BeB2C2 (space group Pmm2, #25); r2SCAN; crystal density 2.30 g cm⁻³; E_hull (compound itself excluded from the hull) 170 meV atom⁻¹; cohesive energy E_c 6.26 eV/atom; electronic DOS g(E_F) 0.08 per eV per atom
CuNbO3 (copper niobium oxide) (space group C2/m, #12); r²SCAN+rVV10; crystal density 5.12 g cm⁻³; E_hull (compound itself excluded from the hull) 54 meV atom⁻¹; cohesive energy E_c 6.05 eV/atom
Ba5In4Te4S7 (space group Imm2, #44); r²SCAN+rVV10; crystal density 4.94 g cm⁻³; E_hull (compound itself excluded from the hull) 0 meV atom⁻¹; cohesive energy E_c 4.23 eV/atom
SnGeO3 (space group R-3, #148); rev-vdW-DF2; crystal density 5.22 g cm⁻³; E_hull (compound itself excluded from the hull) -25 meV atom⁻¹
CaLu3N3 (calcium lutetium nitride) (space group Pm-3m, #221), spin-paired calculation; r2SCAN; crystal density 9.18 g cm⁻³; cohesive energy E_c 5.59 eV/atom; electronic DOS g(E_F) 0.033 per eV per atom
TiNbRu2 intermetallic (space group Fm-3m, #225); PBEsol; crystal density 9.60 g cm⁻³; electronic DOS g(E_F) 0.94 per eV per atom
K2PtCl6-type Rb2HfCl6; r²SCAN+rVV10; crystal density 3.70 g cm⁻³; E_hull (compound itself excluded from the hull) -108 meV atom⁻¹; cohesive energy E_c 4.16 eV/atom
HInO2 (space group Pmn21, #31); PBEsol; crystal density 6.181 g cm⁻³; mean NN distance 1.433 Å; lattice constant a 3.293 Å; length of lattice vector b 4.555 Å; cell length c 5.295 Å; average In-site bond length (6 nearest neighbors) 2.190 Å [expt.: density = 6.25 g/cm³ (X-ray density), a = 3.27, b = 4.56, c = 5.26 Å (diffraction, on the paper's own axes)]